Calculated properties

* nickel chromate in Cmcm: r2SCAN+U frequency of the strongest infrared line 799 cm⁻¹, strength of the strongest infrared line 1538 km/mol per formula unit, strength per volume of all the infrared lines 56.18 km/mol per Å³, share of the strongest infrared line in the strength of all 40 %, highest vibration at Γ, without the longitudinal shift 992 cm⁻¹ [observed: highest zone-centre phonon 925 cm⁻¹ (powder, infrared absorption)]